Calculations on Pb2SiC (space group P3m1) with optPBE-vdW yield a volume of 22.1 Å3/atom.
With r2SCAN, we obtain for SrPd4CuIn2 (space group R-3m) a closest Pd–Cu contact distance of 2.50 Å, a closest Pd–In contact distance of 2.68 Å and a closest Sr–Pd contact distance of 3.25 Å.
With PET-OMat-S (machine-learned potential), we obtain for Cd4BeSeTe4 (space group R3m) a wavenumber of the lowest-lying optical phonon at the Brillouin zone centre (negative if imaginary) of 21.91 cm-1.
With r2SCAN, we obtain for Ba2Ag2TeSeF2 (space group P4mm) a hull distance of 4 meV/atom, a cohesive energy (E_coh) of 4.28 eV/atom, a density ρ of 6.41 g cm⁻³ and a DFT+SOC formation energy of -2.231 eV/atom.
With r2SCAN, we obtain for Pd2CuAu3In3 (space group P-62m) a modulus of rigidity of 16.2 GPa, a tensile modulus of 46.7 GPa, a Poisson's ratio ν of 0.44, a density ρ of 12.8 g cm⁻³, a bulk modulus −V(∂P/∂V) of 122 GPa and a universal anisotropy of 0.67.
With r2SCAN, we obtain for Na4Rh3IrSe8 (space group R-3m) a principal component of the electric field gradient at the rhodium site of 3.31 ×10²¹ V/m² and an EFG asymmetry parameter η at the Rh site of 0.07.
Calculations on HgSi2O4 (space group R-3m) with HSE06 yield an E_form of -2.48 eV/atom.
With r2SCAN+U, we obtain for La2MnGaO6 (space group P21/c) a closest Ga–O contact distance of 1.93 Å, a closest Mn–O contact distance of 1.93 Å and a closest La–O contact distance of 2.38 Å.
Calculations on Sr2InSbS5 (space group Cmc21) with r2SCAN+rVV10 yield a mean atoms-in-molecules (AIM) charge on Sr of 1.56 e, a mean atoms-in-molecules (AIM) charge on In of 1.29 e, a mean atoms-in-molecules (AIM) charge on Sb of 1.26 e and a mean atoms-in-molecules (AIM) charge on S of -1.13 e.
Calculations on MgCuSi2As4 (space group I-4) with r2SCAN yield a Cu 3d partial density of states at the Fermi level per eV per Cu atom of 0.81, a Si 3p partial density of states at the Fermi level per eV per Si atom of 0.11, an As 4s partial density of states at the Fermi level per eV per As atom of 0.025 and an As 4p partial density of states at the Fermi level per eV per As atom of 0.94.
With r2SCAN, we obtain for LaSc2Au4Zn (space group R-3m) a plasma energy ħω_p of 3.33 eV, a Fermi velocity v_F (rms) of 3.93 ×10⁵ m/s, a resistivity–mean free path product (ρλ) of 18.7 ×10⁻¹⁶ Ω m², a lowest plasma frequency ω_p of 3.19 eV, a highest plasma frequency ω_p in any direction of 3.59 eV and an electrical resistivity times electron mean free path (ρ·λ) for transport along the best axis of 17.0 ×10⁻¹⁶ Ω m².
Calculations on Ti2Cr4Zn3C3 (space group C2/c) with r2SCAN yield a volume of 12.0 Å3/atom.
With r2SCAN+rVV10, we obtain for orthorhombic perovskite yttrium scandate (110) covered by orthorhombic copper germanium telluride (121) a minimum distance across the interface d_min of 1.85 Å and an interface dipole Δ of 1.68 eV.
Calculations on ScAuZn2 (space group F-43m) with r2SCAN yield an E_form of -0.49 eV/atom.
Calculations on Y3Se2S2 (space group C2/m) with r2SCAN+rVV10 yield an average QTAIM atomic volume of Y of 15.0 Å^3, an average QTAIM atomic volume of Se of 35.8 Å^3 and an average QTAIM atomic volume of S of 29.7 Å^3.
Calculations on Zr3Al2 (space group P42/mnm) with r2SCAN yield a Tc with μ* = 0.10 of 9.7 K and a Tc with μ* = 0.16 of 6.5 K.
Calculations on GdOs2Al2B (space group P4/mmm) with r2SCAN yield a color coordinate L* of 70, a CIE 1976 a* coordinate of 3, a color parameter b* of 8 and a CIELAB chroma of 9.
Calculations on the (100) surface plane of MgCu2-type BaRh2 (top layer half a plane of Rh, then Ba) with r2SCAN yield a tensile surface stress τ averaged over in-plane directions of 1.1 N/m.
Calculations on zinc(0001) on top of Ti-ended 312 MAX-structured titanium aluminum carbide 312 (0001) with r2SCAN+rVV10 yield a work of interfacial separation per unit area of 3.52 J/m2, a contact angle of 0 degrees and an interlayer distance at the interface of 2.27 Å.
Calculations on MoCrSi4 (space group Cmmm) with r2SCAN yield a volume of 12.6 Å3/atom.
Calculations on sodium tetrafluoroscandate (space group P31) with r2SCAN yield a mean atoms-in-molecules (AIM) charge on Na of 0.92 e, a mean atoms-in-molecules (AIM) charge on Sc of 2.26 e and a mean atoms-in-molecules (AIM) charge on F of -0.80 e.
As measured, Zr3GeO8 (I-42m) has a volume of 10.91 Å³/atom (diffraction). Calculations on Zr3GeO8 (space group I-42m) with r2SCAN yield a volume of 11.0 Å3/atom.
Calculations on RbIrSe2 (space group R-3m) with PBEsol (remark: doubtful) yield a static dielectric constant κ of 12.9.
Calculations on La6CuAg5 (space group Cmmm) with r2SCAN yield an imaginary dielectric function ε_2 (interband only) at 3 eV of 7.0 and an imaginary dielectric function ε_2 (interband only) at 5 eV of 4.8.
Calculations on MgRu16Zn2Al (space group C2/m) (no spin) with r2SCAN yield an E_form of -0.02 eV/atom.
Calculations on F substituting for Te (FTe) in Ga2TeS2 (space group I41md) with DD-RSH-CAM yield a trap level E_t − E_v (+1/0) of 1.71 eV, a trap depth E_c − E_t (+1/0) of 1.77 eV, a trap level E_t − E_v (0/-1) of 1.89 eV and a trap depth E_c − E_t (0/-1) of 1.60 eV.
Calculations on GeSiC (space group P3m1) with rMGGAC yield a density of states N(E) averaged over approximately E_F ± 0.2 eV of 0.162 states/eV per atom.
With r2SCAN, we obtain for the (0001) surface plane of Pt7Ag2 (space group P-31m) (6.9 Å thick) a surface energy γ of 1.43 J/m2.
Calculations on the (100) surface of double perovskite Ba2ScNbO6 (space group Fm-3m) (ending in ScNbO4 over Ba2O2 and, on the other side, ending in Ba2O2 over ScNbO4) with r2SCAN yield a surface energy averaged over both terminations of 1.18 J/m2, a filled surface-state position with respect to the VB maximum of 0.88 eV and an average isotropic surface stress (positive = tensile) of 1.8 N/m.
With r2SCAN, we obtain for Ag5Au3 (space group I-4m2) a volume-normalised absorption cross-section of a small spherical particle in water over 400–700 nm of 42 μm²/μm³ and a volume-normalised absorption cross-section of a small spherical particle in water over 700–1350 nm of 0.71 μm²/μm³.
With r2SCAN, we obtain for NiIrO4 (space group I41md) a magnetic moment per atom of 0.17 μB/atom.
Calculations on B1 magnesium oxide (100) covered by tetragonal dicobalt boride (110) with r2SCAN+rVV10 yield a minimum distance across the interface d_min of 2.09 Å and an interface dipole Δ of 2.09 eV.